Calculations on intermetallic CoNi (space group Pmma, #51) with r2SCAN meta-GGA yield an atomic volume of 11 A^3/atom.
Calculations on GaSb3O6 (space group Cc, #9) with r²SCANh yield a heat of formation of -1.5 eV atom⁻¹.
With r2SCAN meta-GGA, we obtain for Mg2PdIn (space group P4/mmm) a ratio of absorption cross-section to particle volume for a small sphere suspended in water at wavelengths of 400 to 700 nm of 14 μm²/μm³ and a ratio of absorption cross-section to particle volume for a small sphere suspended in water at wavelengths of 700 to 1350 nm of 2.3 μm²/μm³.
With an estimate of Ce³⁺'s light (r²SCAN+U ΔSCF and a learned potential's force constants, scaled to measurement), we obtain for barium yttrium gallium oxide (Ba6Y2Ga4O15) (space group P2/c, #13) an estimated Ce³⁺ 5d→4f emission energy of 2.59 eV.
Calculations on the point defect C_P in CuGePS (space group R3m, #160) (in the growth that favours it most) with r²SCAN with HSE06 band edges yield an E_form at the VBM (q = 0) of 2.23 eV and an E_form at the VBM (q = -1) of 2.27 eV.
With r²SCAN+rVV10, we obtain for C18H18Br2N2O2 (space group P-1, #2) a hole effective mass at 13° from [10−1] of 3.1 m_0, a hole effective mass at 17° from [110] of 5.4 m_0 and a hole effective mass at 26° from [1−11] of 7.0 m_0.
Calculations on Nb5In (space group P-62m) with DFT (PBEsol) yield a lowest zone-center optical phonon frequency (negative if imaginary) of -70.83 1/cm.
Calculations on TaRbFr2Po4 (space group I-42m, #121) with r²SCAN+rVV10 yield a heat of formation of -0.7 eV atom⁻¹.